When Ba1 Cu2 Pt2 in I4/mmm is calculated with DFT-r2SCAN, the net moment is 0.00 μB per atom.
We ran r2SCAN+rVV10 on I1 K1 O6 Sr2 in R-3 and found that its static permittivity is 9.9.
When Ag9 Au4 Li3 Te8 in C2 is calculated with r2SCAN+rVV10, the energy of formation is -0.27 eV per atom.
We ran DFT-r2SCAN on KAu3Si in R-3m and found that its net moment is 0.00 μB per atom.
When Dy1 Rb1 Se2 in R-3m is calculated with DFT-r2SCAN, the density is 5.51 g/cm³ and the energy above competing phases is -186 meV/atom.
We ran WC on tetragonal LaC2 (-1.2% biaxial strain in the (001) plane) and found that its calculated band gap is 0.00 eV. When unstrained LaC2 (tI6 (CaC2 type), I4/mmm) is measured, the band gap is 0 eV (a metal, no gap).
We ran DFT-PBEsol on Al2 O3 in R3m and found that its calculated smallest direct gap is 4.071 eV. In the lab, Al2 O3 (R-3c) shows a band gap of 9.0 eV.
We ran AM05 on wurtzite AlN and found that its volume is 10.5 Å³ per atom. Experiment gives it a volume of 10.43 Å³/atom (diffraction).
We ran DFT-r2SCAN on MnBe2 in P63/mmc and found that its gain of a non-collinear order over the lowest collinear one is 0.0 meV per magnetic atom, its gain of a non-collinear order with the crystal held is 0.0 meV per magnetic atom, its gain of a non-coplanar order over the lowest flat or collinear one is 0.0 meV per magnetic atom, its gain of the lowest order found, collinear or not, over the try's own is 0.0 meV per magnetic atom, its net moment per magnetic atom with spins free to turn is 0.00 μB and its magnetisation with spins free to turn is 0.00 T.
When rock-salt YS is calculated with DFT-PBEsol, the volume is 20.3 Å³ per atom. Experimentally, it has a volume of 20.65 Å³/atom (diffraction).
We ran DFT-r2SCAN on Ba2 Rb1 S5 Sb1 in I4/mcm and found that its volume is 30.2 Å³ per atom.
We ran r2SCAN+rVV10 on Cl6 Pd1 Sr1 in R-3m and found that its density is 3.42 g/cm³, its energy above competing phases is 64 meV/atom and its cohesive energy is 3.21 eV/atom.